Calculated properties

Ni<sub>2</sub>TbB<sub>2</sub> [C2/c, no. 15]; r2SCAN meta-GGA; cell volume per atom 12.0 Å3/atom [experimental value: volume 12.12 Å³/atom (diffraction)]
Al<sub>3</sub>Co [P6<sub>3</sub>/mmc, no. 194]; r2SCAN meta-GGA; cell volume per atom 13.8 Å3/atom
Co<sub>3</sub>Hf<sub>2</sub>Mg [P4/mmm, no. 123]; r2SCAN meta-GGA; cell volume per atom 15.4 Å3/atom
WNi9Sb2 [P4/mmm]; r2SCAN meta-GGA; cell volume per atom 12.3 Å3/atom
In<sub>2</sub>B<sub>3</sub>P<sub>4</sub>As [R3m, no. 160]; DFT (PBEsol); cell volume per atom 16.0 Å3/atom
Ga<sub>3</sub>In<sub>4</sub>P<sub>3</sub>As<sub>4</sub> [R3m, no. 160], at 1.5 GPa; DFT (PBEsol); cell volume per atom 24.1 Å3/atom
MgTiN2 [R-3m], at 3 GPa; revTPSS; cell volume per atom 9.7 Å3/atom
PtNiLa<sub>2</sub>Si<sub>4</sub> [Amm2, no. 38]; r2SCAN meta-GGA; cell volume per atom 18.9 Å3/atom
La2Ni4GaSi3 [P4mm], no spin; r2SCAN meta-GGA; cell volume per atom 16.6 Å3/atom
Ce<sub>2</sub>SrK<sub>3</sub>O<sub>6</sub> [C2/m, no. 12]; r2SCAN+U; cell volume per atom 17.7 Å3/atom
C<sub>28</sub>H<sub>24</sub>CoN<sub>4</sub>O<sub>10</sub> [P-1, no. 2]; r2SCAN+rVV10; cell volume per atom 9.2 Å3/atom
ordered Hf<sub>0.5</sub>Zr<sub>0.25</sub>Ti<sub>0.25</sub>Se<sub>2</sub> [P2, no. 3], +0.8% biaxial strain in the (100) plane; r2SCAN+D3(BJ); cell volume per atom 24.7 Å3/atom